DFT results

At the r2SCAN level, AuS₃Y₄ (#65) shows a Fermi-level DOS projected onto Y 4d orbitals (per eV per Y atom) of 0.86, a Fermi-level DOS projected onto Au 5d orbitals (per eV per Au atom) of 0.071 and a Fermi-level DOS projected onto S 3p orbitals (per eV per S atom) of 0.097.

According to r2SCAN, SrMg6In6 (Immm) has an In 5s PDOS per atom integrated over occupied states of 1.5, an indium 5s band centre (filled states only, Fermi level at zero) of -5.26 eV, an In 5p PDOS per atom integrated over occupied states of 2.7 and an indium 5p band centre (filled states only, Fermi level at zero) of -2.50 eV.

At the r2SCAN+rVV10 shifted to the HSE06 gap level, AgSSbSe (#160) shows a calculated offset of the absorption onset above the band gap of 0.30 eV, a direct absorption onset at α = 10 μm⁻¹ of 2.11 eV, an α_dir(589 nm) of 9.8 per μm and a maximum theoretical PV efficiency for a 0.5-micrometer-thick absorber (direct absorption only) of 19.6 %.

At the PBEsol level, Ge₃Pb₄Si (#25) (with the lattice vectors of Sn₄SiGe₃) shows a calculated VBM–CBM gap of 0.00 eV.

At the r2SCAN level, a thin (110)-oriented layer of Ni₄Pd (t_film ≈ 8 Å, surface ∥ parent {210}_cubic, outermost Ni → Co) shows a magnetic moment of 0.93 μB/atom.

In experiments on Cd0.25Zn0.75S (alloy, P63mc), the band gap is 3.2 eV (film, optical absorption). At the LDA level, a neutral S vacancy (site 3 of 4) in CdZn3S4 (Cm) (32-atom cell) shows a calculated width of the largest electronic gap close to E_F of 1.671 eV and a calculated highest occupied to lowest unoccupied eigenvalue gap of 1.671 eV.

According to r2SCAN, Ba₂Mn₂S₅ (#12) has a zz component of the Ba electric-field-gradient tensor in its principal axis system of 2.55 ×10²¹ V/m², an electric field gradient asymmetry η at the barium nucleus of 0.38, a magnitude of C_Q(Ba) of 14.6 MHz, a highest pure quadrupole resonance frequency of barium of 7.44 MHz, a zz component of the Mn electric-field-gradient tensor in its principal axis system of 1.36 ×10²¹ V/m² and an electric field gradient asymmetry η at the manganese nucleus of 0.91.

According to r2SCAN+rVV10, P63/mmc NiSb(10-11) on Fm-3m Al(100) has a work of interfacial separation of 2.96 J m⁻², a smallest cross-interface atomic separation of 2.39 Å and a ΔΦ (film relative to the substrate) of 0.115 eV.

According to r2SCAN, Ba3Sr2Au4 (C2/m) has a CIELAB lightness L* of 88, a CIE a* of -4, a CIE 1976 b* coordinate of 1 and a C* (CIELAB color) of 4.

At the r2SCAN+rVV10 level, MgPRb (#129) (for T = 600 K) shows a frequency ω at which the normalized cumulative κ_L reaches 50% of 50 cm⁻¹ and a frequency ω at which the normalized cumulative κ_L reaches 90% of 224 cm⁻¹.

According to r2SCAN, LiBaCuF6 (P312) has a calculated VBM–CBM gap of 2.18 eV.

Measurements on TiCl3 (phase not stated) find a density of 2.66 g/cm³ (298 K, printed as relative density). According to r2SCAN+U+rVV10, titanium trichloride (#12) has an E_above_hull of 0.0 meV per atom and a calculated density of 2.64 g cm⁻³.

According to optPBE-vdW, BaCaCoMnO₅ (#139) (under uniaxial strain of +2% in the [001] direction, other dimensions fixed) has a calculated VBM–CBM gap of 0.00 eV.

According to r2SCAN+rVV10, Se₄Sr₃Y (#65) has an average Bader volume per Sr atom of 19.1 Å3, an average Bader volume per Y atom of 16.8 Å3 and an average Bader volume per Se atom of 37.8 Å3.

At the r2SCAN+rVV10 with HSE06 band edges level, BP(110) [F4̄3m] deposited on ZrO₂(111) [Fm3̄m] shows a VBM of the film relative to the substrate of 3.44 eV and a CBM of the film relative to the substrate of 0.390 eV.

At the HSE06 level, KO₅S₂Ti₂Y₂ (#123) shows a calculated minimum direct band gap of 0.73 eV.

At the r2SCAN level, Ag₂S₅Sr₂Zr (#12) shows an upper limit of the phonon spectrum of 350 cm⁻¹, a frequency of the highest longitudinal optical (LO) mode at the Γ point of 345 cm⁻¹, a centroid of the phonon DOS of 159 cm⁻¹, a T_D derived from the average phonon frequency of 306 K, a maximum phonon gap width Δω_max of 0 cm⁻¹ and a ZPE of 29.6 meV per atom.

According to r2SCAN, the O₇Pb₄Rb₂(010) surface (#2) (outermost layer Rb₂PbO₂, subsurface O) has an isotropic surface stress f (tensile positive) of -0.1 N/m.

At the HSE06 level, Cu2NbVO6 (R3) (-4.5% uniaxial strain along [0001], other dimensions held) shows a calculated VBM–CBM gap of 1.82 eV.

According to r2SCAN, Mg₄O₈SiSn (#156) (+2% [11̄00] uniaxial strain) has a cell parameter a of 6.087 Å, a lattice parameter c of 5.009 Å, a calculated density of 3.907 g cm⁻³, a nearest-neighbor distance averaged over all atoms of 1.858 Å, a minimum first-shell distance around O of 1.646 Å and a longest O–X distance (X = first-shell neighbor) of 2.138 Å.

At the r2SCAN level, Cu6Au2Zn (C2/m) shows a R(450 nm) of 59 %, a R(550 nm) of 65 %, a R(633 nm) of 74 % and a R(650 nm) of 76 %.

According to r2SCAN+rVV10, Ag₃Ge₂P₆Si₃ (#217) has a calculated density of 4.66 g cm⁻³, a formation energy with respect to competing phases of -38 meV per atom and an E_coh of 3.96 eV per atom.

According to r2SCAN with HSE06 band edges, a vacant oxygen site in okayamalite (B₂Ca₂O₇Si) (crystallographic site 8f, atomic coordinates (0.08, 0.18, 0.81)) (remark: further charges may be stable) has a zero-phonon line for hole capture in charge state -1 of 6.18 eV, a relaxation energy E_rel (hole capture, initial charge -1) of 1.67 eV, a ⟨ħω⟩ (h⁺ capture, initial q = -1) of 84 meV, a S (Huang–Rhys, lower bound) for h⁺ capture at q = -1 of 19.9, a classical activation energy for non-radiative capture of a hole by the defect with charge -1 of 3.06 eV and a peak emission energy E_em for hole capture at charge -1 (if radiative) of 4.52 eV.

At the r2SCANh level, Cu₃KS₂ (#12) shows a formation energy of -0.63 eV per atom.